[DFT (LDA)] CsCl-type CsI (space group Pm-3m), at 1 GPa: average linear thermal expansion coefficient at room temperature = 28.81 ×10⁻⁶ K⁻¹, Grüneisen coefficient at a temperature of 300 K = 1.888, heat capacity Cp at room temperature = 51.92 J/(mol K), S at 298.15 K = 112.42 J/(mol K); vs observed: CsI (CsCl type, Pm-3m) at ambient pressure: Grüneisen parameter 2.01 (270 K, thermal expansion); CsI (Pm-3m) at ambient pressure: linear thermal expansion coefficient 48.3 10⁻⁶/K, heat capacity 52.8 J/(mol K) (298.15 K, evaluated compilation), standard entropy 123.1 J/(mol K) (298.15 K, evaluated compilation)